Q: What cell volume V has been measured for C8H8O3 (Cc, Z = 4, 298 K, diffraction)?
A: 754.5 Å³.

Q: What cell volume V has been measured for Fe3Si (D0_3, Fm-3m, Z = 4, powder XRD)?
A: 180.4 Å³.

Task: give the experimental result for Tl2Hg3Se4 (C2/c, 36 atoms per cell, 293 K, diffraction).
Answer: cell volume V 981.4 Å³

Task: give the experimental result for Mg2SiO4 (Imma, 56 atoms per cell, diffraction).
Answer: cell volume V 539.1 Å³

Task: give the experimental result for HfC (NaCl type, Fm-3m, 8 atoms per cell).
Answer: cell volume V 99.87 Å³

Q: What cell volume V has been measured for C8H10FeN4O6S2 (P-1, Z = 1, 300 K, diffraction)?
A: 315 Å³.

Q: What cell volume V has been measured for PuMn2 (Cu2Mg type, Fd-3m, 24 atoms per cell, Mn-rich, X-ray diffraction)?
A: 382.7 Å³.

Q: What cell volume V has been measured for Li8Pb3 (R-3m, hexagonal axes, 33 atoms per cell, diffraction)?
A: 628.1 Å³.

Q: What cell volume V has been measured for RbLaSe2 (R-3m, hexagonal axes, 12 atoms per cell, 153 K, diffraction)?
A: 403.2 Å³.

Q: What cell volume V has been measured for SnTe (NaCl type, Fm-3m, Z = 4, 300 K, Sn-saturated)?
A: 253.3 Å³.

Q: What cell volume V has been measured for H2C2SN3 (C2/c, 64 atoms per cell, 293 K, diffraction)?
A: 756.2 Å³.

Task: give the experimental result for Zr6Fe23 (Fm-3m, Z = 4, diffraction).
Answer: cell volume V 1598 Å³

Task: give the experimental result for Al9Ir2 (P21/c, Z = 2, diffraction).
Answer: cell volume V 357 Å³

Q: What cell volume V has been measured for CrSb (hexagonal NiAs-type, P63/mmc, Z = 2, single crystal, X-ray diffraction)?
A: 79.97 Å³.

Task: give the experimental result for Sr2SnO4 (I4/mmm, 14 atoms per cell, powder XRD).
Answer: cell volume V 207 Å³

Task: give the experimental result for Na9Sn4 (Cmcm, 52 atoms per cell, diffraction).
Answer: cell volume V 1507 Å³

Q: What cell volume V has been measured for ZrTe (P-6m2, Z = 1, powder)?
A: 47.26 Å³.

Q: What cell volume V has been measured for HoMn2Ge2 (ThCr2Si2 type, I4/mmm, 10 atoms per cell, powder, X-ray diffraction)?
A: 171.5 Å³.

Q: What cell volume V has been measured for TiPt3 (Pm-3m, 4 atoms per cell, experimental value quoted from earlier literature)?
A: 60.05 Å³.

Task: give the experimental result for Ce3Te4 (Th3P4 type, I-43d, 28 atoms per cell).
Answer: cell volume V 868.8 Å³

Q: What cell volume V has been measured for Fe4Bi2O9 (Pbam, Z = 2, diffraction)?
A: 402.8 Å³.

Task: give the experimental result for Fe2C2N3F5 (Imma, 48 atoms per cell, 296 K, diffraction).
Answer: cell volume V 649.1 Å³

Task: give the experimental result for GdFeO3 (orthorhombic perovskite, Pnma, 20 atoms per cell, 293 K, Pbnm setting, powder XRD).
Answer: cell volume V 229.4 Å³

Task: give the experimental result for Nb5Cu4Si4 (tetragonal, I4/m, Z = 2, X-ray diffraction).
Answer: cell volume V 373.9 Å³

Q: What cell volume V has been measured for C2H3N4S (P21/c, Z = 8, 296 K, diffraction)?
A: 936.3 Å³.

Task: give the experimental result for FeTiO3 (ilmenite, R-3, hexagonal axes, 30 atoms per cell).
Answer: cell volume V 313.7 Å³

Task: give the experimental result for Cu3Ag2Bi7Pb3S16 (P21/m, Z = 2, diffraction).
Answer: cell volume V 1446 Å³

Q: What cell volume V has been measured for Pr2Fe17 (rhombohedral, R-3m, hexagonal axes, 57 atoms per cell, polycrystal, 300 K, neutron powder diffraction)?
A: 795.7 Å³.

Task: give the experimental result for Ca2GePd3 (R-3m, hexagonal axes, 18 atoms per cell, single crystal, single-crystal X-ray diffraction).
Answer: cell volume V 332.7 Å³

Q: What cell volume V has been measured for RhSbS (P213, Z = 4, X-ray diffraction)?
A: 219 Å³.

Task: give the experimental result for Hg2GeSe4 (low-temperature tetragonal, I-4, Z = 2).
Answer: cell volume V 362.6 Å³

Q: What cell volume V has been measured for CuBiPtS3 (P212121, 24 atoms per cell, diffraction)?
A: 487.8 Å³.